{"formula": "Ba2SeICl", "sg": "P3m1", "xc": "r2SCAN+rVV10 shifted to the HSE06 gap", "static index of refraction (electronic only)": 1.97, "ε_inf": 3.89, "real refractive index (589 nm)": 2.04, "Δn (long-wavelength limit)": 0.013, "birefringence (λ = 589 nm)": 0.023, "constringence": 19}
{"formula": "CaMo2O4", "sg": "Cm", "xc": "r2SCAN+U shifted to the HSE06 gap", "static index of refraction (electronic only)": 2.23, "ε_inf": 4.99, "real refractive index (589 nm)": 2.33, "Δn (long-wavelength limit)": 0.020, "birefringence (λ = 589 nm)": 0.036, "direct optical absorption onset E_onset at 1 μm⁻¹ [eV]": 2.62}
{"formula": "C26H18Cl6N2O2", "sg": "P-1", "xc": "r2SCAN+rVV10 shifted to the HSE06 gap", "static index of refraction (electronic only)": 1.92, "ε_inf": 3.67, "real refractive index (589 nm)": 2.11, "Δn (long-wavelength limit)": 0.650, "birefringence (λ = 589 nm)": 1.042, "direct optical absorption onset E_onset at 1 μm⁻¹ [eV]": 2.77}
{"formula": "EuGeF6", "sg": "Fm-3m", "xc": "r2SCAN shifted to the HSE06 gap", "static index of refraction (electronic only)": 1.42, "ε_inf": 2.02, "real refractive index (589 nm)": 1.47, "direct optical absorption onset E_onset at 1 μm⁻¹ [eV]": 2.45, "calculated blueshift of the absorption onset from the bandgap [eV]": 0.01, "direct optical absorption onset E_onset at 10 μm⁻¹ [eV]": 3.38}
{"formula": "Al2GeS", "sg": "I-42d", "xc": "r2SCAN shifted to the HSE06 gap", "static index of refraction (electronic only)": 2.95, "ε_inf": 8.69, "real refractive index (589 nm)": 3.37, "Δn (long-wavelength limit)": 0.067, "birefringence (λ = 589 nm)": 0.110, "direct optical absorption onset E_onset at 1 μm⁻¹ [eV]": 2.34}
{"formula": "InBr2Cl", "sg": "C2", "xc": "r2SCAN+rVV10 shifted to the HSE06 gap", "static index of refraction (electronic only)": 1.94, "ε_inf": 3.77, "real refractive index (589 nm)": 1.99, "Δn (long-wavelength limit)": 0.033, "birefringence (λ = 589 nm)": 0.037, "constringence": 24}
{"formula": "Sr2Nb2O7", "sg": "C2/m", "xc": "r2SCAN shifted to the HSE06 gap", "static index of refraction (electronic only)": 1.82, "ε_inf": 3.30, "real refractive index (589 nm)": 1.85, "Δn (long-wavelength limit)": 0.052, "birefringence (λ = 589 nm)": 0.053, "constringence": 35, "experiment": "Sr2Nb2O7 (Cmc21): refractive index = 2.16 (at 589 nm, middle principal value)"}
{"formula": "Na2HoIO6", "sg": "P2_1/c", "xc": "r2SCAN shifted to the HSE06 gap", "static index of refraction (electronic only)": 1.79, "ε_inf": 3.22, "real refractive index (589 nm)": 1.82, "Δn (long-wavelength limit)": 0.002, "birefringence (λ = 589 nm)": 0.002, "constringence": 45}
{"formula": "CuSbS2", "sg": "Cc", "xc": "r2SCAN shifted to the HSE06 gap", "static index of refraction (electronic only)": 3.18, "ε_inf": 10.1, "real refractive index (589 nm)": 3.76, "Δn (long-wavelength limit)": 0.469, "birefringence (λ = 589 nm)": 0.448, "direct optical absorption onset E_onset at 1 μm⁻¹ [eV]": 1.67}
{"formula": "ZnNiO2", "sg": "R-3m", "xc": "r2SCAN+U shifted to the HSE06 gap", "static index of refraction (electronic only)": 2.12, "ε_inf": 4.49, "real refractive index (589 nm)": 2.18, "Δn (long-wavelength limit)": 0.012, "birefringence (λ = 589 nm)": 0.015, "constringence": 27}
{"formula": "P2H", "sg": "C2/m", "xc": "r2SCAN+rVV10 shifted to the HSE06 gap", "static index of refraction (electronic only)": 2.62, "ε_inf": 6.89, "real refractive index (589 nm)": 2.83, "Δn (long-wavelength limit)": 0.519, "birefringence (λ = 589 nm)": 0.595, "direct optical absorption onset E_onset at 1 μm⁻¹ [eV]": 2.53}
{"formula": "Li5Ni3Mn2O10", "sg": "P-1", "xc": "r2SCAN+U shifted to the HSE06 gap", "static index of refraction (electronic only)": 2.67, "ε_inf": 7.13, "Δn (long-wavelength limit)": 0.975, "birefringence (λ = 589 nm)": 1.716, "direct optical absorption onset E_onset at 1 μm⁻¹ [eV]": 1.67, "calculated blueshift of the absorption onset from the bandgap [eV]": 0.02}
{"formula": "Sr4PSe2Br", "sg": "P2/m", "xc": "r2SCAN+rVV10 shifted to the HSE06 gap", "static index of refraction (electronic only)": 2.28, "ε_inf": 5.20, "real refractive index (589 nm)": 2.53, "Δn (long-wavelength limit)": 0.041, "birefringence (λ = 589 nm)": 0.135, "direct optical absorption onset E_onset at 1 μm⁻¹ [eV]": 1.78}
{"formula": "Li3BiI6", "sg": "C2", "xc": "r2SCAN+rVV10 shifted to the HSE06 gap", "static index of refraction (electronic only)": 2.32, "ε_inf": 5.40, "real refractive index (589 nm)": 2.50, "Δn (long-wavelength limit)": 0.045, "birefringence (λ = 589 nm)": 0.063, "constringence": 9.2}
{"formula": "Li2Mo4O13", "sg": "P-1", "xc": "r2SCAN shifted to the HSE06 gap", "static index of refraction (electronic only)": 2.11, "ε_inf": 4.44, "real refractive index (589 nm)": 2.18, "Δn (long-wavelength limit)": 0.077, "birefringence (λ = 589 nm)": 0.082, "constringence": 22}
{"formula": "Na2SrUTe4", "sg": "I-4m2", "xc": "r2SCAN+rVV10 shifted to the HSE06 gap", "static index of refraction (electronic only)": 2.60, "ε_inf": 6.78, "real refractive index (589 nm)": 2.87, "Δn (long-wavelength limit)": 0.061, "birefringence (λ = 589 nm)": 0.554, "direct optical absorption onset E_onset at 1 μm⁻¹ [eV]": 1.50}
{"formula": "garnet-type Na3Ga3Te2O12", "xc": "r2SCAN shifted to the HSE06 gap", "static index of refraction (electronic only)": 1.79, "ε_inf": 3.20, "real refractive index (589 nm)": 1.82, "constringence": 38, "direct optical absorption onset E_onset at 1 μm⁻¹ [eV]": 4.57, "calculated blueshift of the absorption onset from the bandgap [eV]": 0.57}
{"formula": "ceria (CeO2)", "sg": "Fm-3m", "xc": "r2SCAN shifted to the HSE06 gap", "static index of refraction (electronic only)": 2.39, "ε_inf": 5.74, "real refractive index (589 nm)": 2.53, "constringence": 13, "direct optical absorption onset E_onset at 1 μm⁻¹ [eV]": 3.69, "calculated blueshift of the absorption onset from the bandgap [eV]": 0.17, "experiment": "refractive index = 2.2 (fluorite, infrared), electronic permittivity = 5.31 (single crystal, transmissivity and reflectivity)"}
{"formula": "Sr2SiF8", "sg": "C2/m", "xc": "r2SCAN shifted to the HSE06 gap", "static index of refraction (electronic only)": 1.42, "ε_inf": 2.01, "real refractive index (589 nm)": 1.42, "Δn (long-wavelength limit)": 0.021, "birefringence (λ = 589 nm)": 0.021, "constringence": 120}
{"formula": "Zn3CrN4", "sg": "Pmn2_1", "xc": "r2SCAN shifted to the HSE06 gap", "static index of refraction (electronic only)": 2.89, "ε_inf": 8.33, "real refractive index (589 nm)": 3.30, "Δn (long-wavelength limit)": 0.085, "birefringence (λ = 589 nm)": 0.141, "direct optical absorption onset E_onset at 1 μm⁻¹ [eV]": 2.61}
{"formula": "Ca2CuO2Cl2", "sg": "I4/mmm", "xc": "r2SCAN shifted to the HSE06 gap", "static index of refraction (electronic only)": 1.96, "ε_inf": 3.85, "real refractive index (589 nm)": 2.04, "Δn (long-wavelength limit)": 0.236, "birefringence (λ = 589 nm)": 0.316, "constringence": 15}
{"formula": "CsCu2Cl3", "sg": "Cmcm", "xc": "r2SCAN+rVV10 shifted to the HSE06 gap", "static index of refraction (electronic only)": 1.81, "ε_inf": 3.28, "real refractive index (589 nm)": 1.84, "Δn (long-wavelength limit)": 0.043, "birefringence (λ = 589 nm)": 0.047, "constringence": 35}
{"formula": "Tl2PaF7", "sg": "C2/c", "xc": "r2SCAN shifted to the HSE06 gap", "static index of refraction (electronic only)": 1.80, "ε_inf": 3.23, "real refractive index (589 nm)": 1.83, "Δn (long-wavelength limit)": 0.047, "birefringence (λ = 589 nm)": 0.052, "constringence": 31}
{"formula": "KAgHfSe2S", "sg": "P21/m", "xc": "r2SCAN+rVV10 shifted to the HSE06 gap", "static index of refraction (electronic only)": 2.59, "ε_inf": 6.72, "real refractive index (589 nm)": 2.98, "Δn (long-wavelength limit)": 0.263, "birefringence (λ = 589 nm)": 0.673, "direct optical absorption onset E_onset at 1 μm⁻¹ [eV]": 2.10}